Ce2Zn5Sn (Cmcm) was studied in r2SCAN, where its real permittivity ε′ at 633 nm equals -1.7 and its Im(ε) at 633 nm equals 19. Within r²SCAN+rVV10, monoclinic TaNi2Te2Se (P2_1/m) is found to have an elastic stiffness constant C46 of 13.5 GPa. Within r2SCAN, monoclinic intermetallic PdAu6Zn2 (C2/m) is found to have an elastic stiffness constant C46 of 7.2 GPa. Within PBEsol+DMFT, Be5Fe (F-43m) (+3% uniaxial strain along [001], other dimensions held) is found to have a largest local d moment surviving at long times in the paramagnet of 0.891 Bohr magnetons, a largest instantaneous d-shell moment m_inst of 1.792 Bohr magnetons and a mass enhancement m*/m of 1.916. monoclinic Bi4(P2S6)3 (P2_1/c) was studied in r²SCAN shifted to the HSE06 gap+SOC, where its calculated offset of the absorption onset above the band gap equals 0.14 eV, its photon energy hν at the 10 per micron onset of direct absorption equals 2.55 eV, its 589 nm absorption coefficient due to k-conserving transitions equals 0.40 per μm and its ideal PCE at 0.5 μm absorber thickness (direct transitions only) equals 18.2 %. A self-trapped hole in AgZnAlF6 (P-31c) was studied in r2SCAN, where its EST equals 1.38 eV, its level energy relative to the VBM (E − E_VBM) equals 3.05 eV, its strain energy of the distorted lattice equals 1.67 eV and its hopping activation energy Ea equals 0.53 eV. orthorhombic cesium potassium gold selenide (CsKAu2Se2) (Amm2) was studied in r²SCAN+rVV10 shifted to the HSE06 gap, where its na(589 nm) equals 2.53, its refractive index n along [010] at λ = 589 nm equals 2.07 and its refractive index along the c axis at 589 nm equals 2.44. monoclinic calcium platinum phosphide (CaPt4P6) (C2/c) was studied in r2SCAN, where its mean Ca Bader volume equals 12.9 Å^3, its mean Pt Bader volume equals 20.6 Å^3 and its mean P Bader volume equals 15.4 Å^3. Within r2SCAN, trigonal rubidium gold selenide (RbAu3Se2) (P-3m1) is found to have an average volume per atom of 29.7 Å³/atom. When it is measured, the volume is 28.17 Å³/atom (diffraction). trigonal Ta6Si2O11 (P-3m1) was studied in r2SCAN, where its theoretical density equals 10.12 g/cc, its ΔE vs. competing phases equals 129 meV/atom and its cohesive energy of the solid equals 7.16 eV atom⁻¹. Within r2SCAN, rhombohedral gallium titanium vanadium selenide (GaTiV3Se8) (R3m) is found to have an incompressibility of 61 GPa. monoclinic Rb2SiSe4 (C2/m) was studied in HSE06, where its calculated minimum direct band gap equals 2.74 eV and its calculated Eg^SOC equals 2.66 eV. A (0001) slab of rhombohedral silver palladium fluoride (Ag3PdF8) (R-3m) (top layer 3 F, then F) was studied in r2SCAN, where its specific surface energy equals 0.25 J m⁻². Within r²SCAN+rVV10, tetragonal strontium tin telluride (Sr4SnTe5) (I4/mmm) is found to have a formation energy relative to the convex hull of 20 meV/atom, a cohesive energy of the solid of 4.05 eV atom⁻¹, a theoretical density of 5.09 g/cc and a ΔHf (incl. SOC) of -1.659 eV atom⁻¹. Within HSE06+SOC, electrons in orthorhombic hafnium palladium silicide (HfPdSi) (Pnma) is found to have an absolute Seebeck coefficient S(T = 600 K) at doping level N = 1e+18 cm⁻³ of -2 μV K⁻¹, an absolute Seebeck coefficient S(T = 600 K) at doping level N = 1e+19 cm⁻³ of -3 μV K⁻¹, an absolute Seebeck coefficient S(T = 600 K) at doping level N = 1e+20 cm⁻³ of -21 μV K⁻¹ and an absolute Seebeck coefficient S(T = 600 K) at doping level N = 1e+21 cm⁻³ of -45 μV K⁻¹. A Li dopant on a Zn site (LiZn) in trigonal MgZnSeS (P3m1) (in the growth limit that most favours this defect) was studied in r²SCAN with HSE06 band edges, where its formation energy E_f of the defect with charge +1 for a Fermi level at the top of the valence band equals 0.64 eV, its formation energy E_f of the defect with charge 0 for a Fermi level at the top of the valence band equals 0.86 eV and its formation energy E_f of the defect with charge -1 for a Fermi level at the top of the valence band equals 1.43 eV. Within r²SCAN+U, rhombohedral gallium molybdenum fluoride (GaMoF6) (R-3) is found to have a Mo magnetic moment of 1.78 Bohr magnetons. cubic titanium niobium nitride (TiNb3N4) (Pm-3m) was studied in r2SCAN, where its shear modulus of elasticity equals 148 GPa, its Young modulus equals 383 GPa, its Poisson's ratio σ equals 0.30, its theoretical density equals 7.60 g/cc, its B equals 319 GPa and its universal anisotropy equals 1.2. Mg4CoPt3Sb4 (P-43m) was studied in PBEsol, where its average volume per atom equals 19.9 Å³/atom. Within r²SCAN+rVV10, Cs3ScPo3 (C2/m) is found to have a per-atom electron population of the occupied Cs(5p) states of 6.0, a VBM-referenced center of mass of the occupied Cs 5p partial DOS of -8.56 eV, a per-atom electron population of the occupied Sc(3d) states of 1.7, a VBM-referenced center of mass of the occupied Sc 3d partial DOS of -0.96 eV, a per-atom electron population of the occupied Po(6p) states of 5.0 and a VBM-referenced center of mass of the occupied Po 6p partial DOS of -0.91 eV. Ca2Ru2Ga2C (C2/m) was studied in r2SCAN, where its ε2^inter(3 eV) equals 11 and its ε2^inter(5 eV) equals 5.5. Within r²SCAN+rVV10, (C4H10N2)(C6H6O2) (P-1) is found to have an electron effective mass m* of 2.80 m0. Within r²SCAN+SOC, trigonal lanthanum chromium tin oxide (LaCrSnO6) (P-31c) is found to have a spin-only saturation magnetization μ₀M_s of 0.10 T. A (010) slab of orthorhombic cesium scandium uranium selenide (CsScUSe5) (Cmcm) (top layer 2 Se, then Cs, from the bulk band edges) was studied in r²SCAN+rVV10, where its surface ionization potential (IP) equals 4.38 eV. Fr2AmB2O7 (C2/c) was studied in r2SCAN, where its Am spin moment magnitude (with SOC) equals 2.55 Bohr magnetons and its total ms (with SOC) equals 2.89 μB per formula unit. orthorhombic calcium titanium oxide (CaTi2O4) (Cmcm) was studied in PBEsol+U (remark: without LO-TO splitting), where its highest Γ-point phonon frequency equals 710 cm-1. Within HSE06, trigonal cesium sodium calcium fluoride (Cs3NaCa2F9) (P-3m1) is found to have a largest unsigned sphere-projected magnetic moment among fluorine sites of 0.17 Bohr magnetons. Within r2SCAN, Cd2Zn (Fm-3m) is found to have an incompressibility of 55 GPa. triclinic barium tin vanadium fluoride (BaSnVF6) (P1) was studied in HSE06, where its calculated VBM–CBM gap equals 3.01 eV. the interface between W (110) and tetragonal zirconia-structured ZrO2 (101) was studied in r²SCAN+rVV10 (remark: this method failed a lab check: a work of adhesion's change between two substrates), where its ideal work of separation (W_sep) equals 1.79 J m⁻², its work of adhesion (limited to the metal's work of cohesion) equals 1.79 J m⁻² and its contact angle θ equals 123 degrees. orthorhombic lanthanum magnesium zinc telluride (La2MgZnTe5) (Cmc2_1) was studied in r²SCAN+rVV10, where its incompressibility equals 53 GPa. Within r2SCAN, orthorhombic strontium palladium silicide (Sr2Pd2Si) (Fdd2) is found to have a shear modulus of elasticity of 25.2 GPa, a Young modulus of 66.2 GPa, a Poisson's ratio σ of 0.31, a theoretical density of 5.88 g/cc, a B of 58.4 GPa and a universal anisotropy of 0.33.